Computed values

DFT-PBEsol gives face-centered cubic lead a stiffness matrix element C44 of 20.41 GPa, an isotropic Poisson ratio (VRH) of 0.373, a speed of sound (longitudinal, polycrystalline) of 2.389 km/s, a polycrystalline shear wave velocity of 1.073 km/s and a Debye temperature (elastic) of 116.2 K. Experimentally, Pb (Fm-3m) has a C44 of 14.9 GPa (single crystal, 300 K), a Poisson's ratio of 0.43 (isotropic), a longitudinal speed of sound of 1960 m/s (298 K, rolled), a transverse speed of sound of 0.7 km/s (isotropic) and a Debye temperature of 105 K (0 K, from elastic constants). PET-OMAD-S (machine-learned potential) predicts that lead cadmium telluride (Pb₂CdTe₃) [P3̄m1] has a stiffness matrix element C44 of 24.33 GPa, an isotropic Poisson ratio (VRH) of 0.327, a speed of sound (longitudinal, polycrystalline) of 2.854 km/s, a polycrystalline shear wave velocity of 1.449 km/s and a Debye temperature (elastic) of 153.7 K. DFT-PBEsol predicts that TiNi2Al [Fm-3m] has a stiffness matrix element C44 of 105.2 GPa, an isotropic Poisson ratio (VRH) of 0.324, a speed of sound (longitudinal, polycrystalline) of 6.533 km/s, a polycrystalline shear wave velocity of 3.334 km/s and a Debye temperature (elastic) of 480.9 K. In the lab, it shows a Debye temperature of 411 K (Heusler). PET-OMAD-S (machine-learned potential) predicts that Ti2HfCN2 [I4/mmm] has a stiffness matrix element C44 of 135.3 GPa, an isotropic Poisson ratio (VRH) of 0.232, a speed of sound (longitudinal, polycrystalline) of 7.554 km/s, a polycrystalline shear wave velocity of 4.463 km/s and a Debye temperature (elastic) of 675.4 K. MACE-MPA-0+D3(BJ) (machine-learned potential) predicts that HfSiC2 [P63mc] has a stiffness matrix element C44 of 1.85 GPa, a highest Γ-point phonon frequency of the simulation cell of 642.8 1/cm and an isotropic Poisson ratio (VRH) of 0.446. PET-OMAD-S (machine-learned potential) predicts that α-cristobalite silica [P4₁2₁2] has a stiffness matrix element C44 of 67.73 GPa, an isotropic Poisson ratio (VRH) of -0.266, a speed of sound (longitudinal, polycrystalline) of 5.288 km/s, a polycrystalline shear wave velocity of 4.113 km/s and a Debye temperature (elastic) of 531.5 K. Measurements on it find a C44 of 67.2 GPa (single crystal, Brillouin scattering), a Poisson's ratio of -0.16 (α-cristobalite, average over directions) and a Debye temperature of 475 K (cristobalite, low-temperature limit). Measurements on SiO2 (amorphous) find a transverse speed of sound of 3764 m/s (293 K). Measurements on SiO2 (amorphous, fused quartz) find a longitudinal speed of sound of 5968 m/s. PET-OMat-S (machine-learned potential) gives titanium tungsten ruthenium carbide (TiWRuC) [P6₃mc] a stiffness matrix element C44 of 72.51 GPa, an isotropic Poisson ratio (VRH) of 0.311, a speed of sound (longitudinal, polycrystalline) of 5.873 km/s, a polycrystalline shear wave velocity of 3.075 km/s and a Debye temperature (elastic) of 436.9 K. PET-OMAD-S (machine-learned potential) predicts that ScCo2Si2 [I4/mmm] has a stiffness matrix element C44 of 98.48 GPa, an isotropic Poisson ratio (VRH) of 0.256, a speed of sound (longitudinal, polycrystalline) of 7.241 km/s, a polycrystalline shear wave velocity of 4.146 km/s and a Debye temperature (elastic) of 579.8 K. EAM (force field) predicts that the W-Mo-Cu-Al compound WMoCuAl₅ [P4/mmm] has a stiffness matrix element C44 of 44.85 GPa, an isotropic Poisson ratio (VRH) of 0.347, a speed of sound (longitudinal, polycrystalline) of 4.798 km/s, a polycrystalline shear wave velocity of 2.324 km/s and a Debye temperature (elastic) of 307.4 K. PET-OMAD-S (machine-learned potential) predicts that niobium phosphide (NbP) [I4₁md] has a stiffness matrix element C44 of 91.41 GPa, an isotropic Poisson ratio (VRH) of 0.275, a speed of sound (longitudinal, polycrystalline) of 6.757 km/s, a polycrystalline shear wave velocity of 3.762 km/s and a Debye temperature (elastic) of 499.4 K. Experimentally, it has a C44 of 109 GPa (tetragonal non-centrosymmetric, single crystal, 77 K, ultrasound pulse-echo). DFT-PBEsol predicts that the Li-Au compound Li₃Au [Fm3̄m] has a stiffness matrix element C44 of 28.84 GPa and an isotropic Poisson ratio (VRH) of 0.367. PET-OMAD-S (machine-learned potential) predicts that rutile tin dioxide [P4₂/mnm] (initial symmetry Pnnm) has a stiffness matrix element C44 of 87.47 GPa, an energy difference ΔE vs. the rutile-type polymorph of 0.000 meV atom⁻¹ and an isotropic Poisson ratio (VRH) of 0.381. When it is measured, the C44 is 103.1 GPa (single crystal, 300 K) and the Poisson's ratio is 0.29 (298 K). PET-OMAD-S (machine-learned potential) predicts that TiAlN2 [P-4m2] has a stiffness matrix element C44 of 102.9 GPa, an isotropic Poisson ratio (VRH) of 0.320, a speed of sound (longitudinal, polycrystalline) of 8.914 km/s, a polycrystalline shear wave velocity of 4.586 km/s and a Debye temperature (elastic) of 682.2 K. GFN1-xTB (tight binding) gives InAl2P2As [P3m1] a stiffness matrix element C44 of 26.29 GPa, an isotropic Poisson ratio (VRH) of 0.317, a calculated Vickers hardness (empirical relation) of 4.249 GPa, a speed of sound (longitudinal, polycrystalline) of 5.339 km/s, a polycrystalline shear wave velocity of 2.762 km/s and a Debye temperature (elastic) of 324.0 K. PET-OMAD-S (machine-learned potential) gives potassium yttrium oxide (KYO₂) [R3̄m] a stiffness matrix element C44 of 33.38 GPa, an isotropic Poisson ratio (VRH) of 0.243, a speed of sound (longitudinal, polycrystalline) of 6.013 km/s, a polycrystalline shear wave velocity of 3.502 km/s and a Debye temperature (elastic) of 461.9 K. PET-OMat-S (machine-learned potential) predicts that Ag6InSn [P4/mmm] has a stiffness matrix element C44 of 22.64 GPa, an isotropic Poisson ratio (VRH) of 0.420, a speed of sound (longitudinal, polycrystalline) of 3.107 km/s, a polycrystalline shear wave velocity of 1.152 km/s and a Debye temperature (elastic) of 145.3 K. PET-OMAD-S (machine-learned potential) gives akimotoite (magnesium metasilicate) (external pressure of 3 GPa) a stiffness matrix element C44 of 110.3 GPa, an isotropic Poisson ratio (VRH) of 0.244, a speed of sound (longitudinal, polycrystalline) of 10.02 km/s, a polycrystalline shear wave velocity of 5.830 km/s and a Debye temperature (elastic) of 935.6 K. Experiment gives MgSiO3 (akimotoite, R-3) at ambient pressure a Poisson's ratio of 0.24. Experiment gives MgSiO3 (ilmenite structure, R-3) at ambient pressure a C44 of 106 GPa (298 K). Experiment gives MgSiO3 (ilmenite, R-3) a longitudinal speed of sound of 10.11 km/s (298 K, isotropic aggregate (VRH)) and a transverse speed of sound of 5.9 km/s (298 K, VRH aggregate from single-crystal moduli). Experiment gives MgSiO3 (ilmenite, R-3) at ambient pressure a Debye temperature of 943 K (from elastic constants, from room-temperature mean sound velocity). PET-OMAD-S (machine-learned potential) gives SrCd2Si2 [I4/mmm] a stiffness matrix element C44 of 32.34 GPa, an isotropic Poisson ratio (VRH) of 0.304, a speed of sound (longitudinal, polycrystalline) of 4.137 km/s, a polycrystalline shear wave velocity of 2.195 km/s and a Debye temperature (elastic) of 261.8 K. MEAM (force field) gives wurtzite aluminum nitride [P6₃mc] (external pressure of 10 GPa) a stiffness matrix element C44 of 71.31 GPa. When AlN (hexagonal, P63mc) at ambient pressure is measured, the C44 is 118 GPa (single crystal, 298 K). DFT-r2SCAN predicts that fluorite-type lutetium dihydride has a stiffness matrix element C44 of 86.05 GPa, a directionally averaged bare plasma frequency of 5.276 eV, an orientation-averaged ρλ product of 13.89 10⁻¹⁶ Ω m², an isotropic Poisson ratio (VRH) of 0.210, a speed of sound (longitudinal, polycrystalline) of 4.487 km/s and a polycrystalline shear wave velocity of 2.718 km/s. DFT-PBEsol predicts that TiWCuAl [F-43m] has a stiffness matrix element C44 of 66.82 GPa, a directionally averaged bare plasma frequency of 2.527 eV, an orientation-averaged ρλ product of 18.36 10⁻¹⁶ Ω m², an isotropic Poisson ratio (VRH) of 0.381, a speed of sound (longitudinal, polycrystalline) of 4.881 km/s and a polycrystalline shear wave velocity of 2.140 km/s. PET-OMAD-S (machine-learned potential) predicts that the Ta-Be compound Ta₂Be [I4/mcm] has a stiffness matrix element C44 of 119.2 GPa, an isotropic Poisson ratio (VRH) of 0.259, a speed of sound (longitudinal, polycrystalline) of 4.628 km/s, a polycrystalline shear wave velocity of 2.639 km/s and a Debye temperature (elastic) of 358.5 K. DFT-PBEsol gives rock-salt scandium monoselenide [Fm3̄m] a stiffness matrix element C44 of 23.19 GPa, an isotropic Poisson ratio (VRH) of 0.294, a speed of sound (longitudinal, polycrystalline) of 5.352 km/s, a polycrystalline shear wave velocity of 2.889 km/s and a Debye temperature (elastic) of 355.5 K. PET-OMAD-S (machine-learned potential) predicts that ordered Hf₀.₇₅Ti₀.₂₅H₂ [I4/mmm] has a stiffness matrix element C44 of 24.96 GPa, a highest Γ-point phonon frequency of the simulation cell of 1394 1/cm, a mixing energy relative to TiH₂ and HfH₂ in the I4/mmm structure of 4.939 meV atom⁻¹, an isotropic Poisson ratio (VRH) of 0.433, a speed of sound (longitudinal, polycrystalline) of 4.003 km/s and a polycrystalline shear wave velocity of 1.372 km/s. PET-OMat-S (machine-learned potential) predicts that ordered Ta₀.₅Nb₀.₅N [P6̄m2] has a stiffness matrix element C44 of 194.2 GPa, an isotropic Poisson ratio (VRH) of 0.230, a speed of sound (longitudinal, polycrystalline) of 7.399 km/s, a polycrystalline shear wave velocity of 4.379 km/s and a Debye temperature (elastic) of 648.9 K. PET-MAD-S 1.6 (machine-learned potential) predicts that potassium titanium sulfide (KTiS₂) [P3̄m1] has a stiffness matrix element C44 of 34.64 GPa, an isotropic Poisson ratio (VRH) of 0.249, a speed of sound (longitudinal, polycrystalline) of 6.007 km/s, a polycrystalline shear wave velocity of 3.473 km/s and a Debye temperature (elastic) of 419.0 K. SevenNet-0 (machine-learned potential) gives LiLaSb2 [P4/nmm] a stiffness matrix element C44 of 17.98 GPa. PET-OMat-S (machine-learned potential) gives the Ni-Ag-Al compound NiAgAl [I4mm] a stiffness matrix element C44 of 68.38 GPa and an isotropic Poisson ratio (VRH) of 0.344. PET-OMAD-S (machine-learned potential) gives CaWO4 [I41/a] a stiffness matrix element C44 of 28.54 GPa, an isotropic Poisson ratio (VRH) of 0.345, a speed of sound (longitudinal, polycrystalline) of 4.380 km/s, a polycrystalline shear wave velocity of 2.133 km/s and a Debye temperature (elastic) of 304.9 K. Measurements on it find a C44 of 35.2 GPa (1.5 K, ultrasound velocities), a Poisson's ratio of 0.299 (tetragonal, 293 K, Hill average of single-crystal elastic constants), a longitudinal speed of sound of 4.697 km/s (tetragonal, 293 K, Hill average of single-crystal elastic constants), a transverse speed of sound of 2.472 km/s (tetragonal, 293 K, Hill average of single-crystal elastic constants) and a Debye temperature of 348.1 K (tetragonal, 295 K, from elastic constants, Hill average of single-crystal elastic constants). PET-OMAD-S (machine-learned potential) predicts that WSi₃C₄ [P3m1] has a stiffness matrix element C44 of 70.81 GPa, an isotropic Poisson ratio (VRH) of 0.291, a speed of sound (longitudinal, polycrystalline) of 7.785 km/s, a polycrystalline shear wave velocity of 4.225 km/s and a Debye temperature (elastic) of 632.3 K. DFT-PBEsol predicts that aluminum phosphide (AlP) [Pa3̄] has a stiffness matrix element C44 of 51.43 GPa. PET-OMAD-S (machine-learned potential) predicts that CaCd2As2 [P-3m1] has a stiffness matrix element C44 of 26.54 GPa, an isotropic Poisson ratio (VRH) of 0.267, a speed of sound (longitudinal, polycrystalline) of 3.986 km/s, a polycrystalline shear wave velocity of 2.246 km/s and a Debye temperature (elastic) of 259.9 K.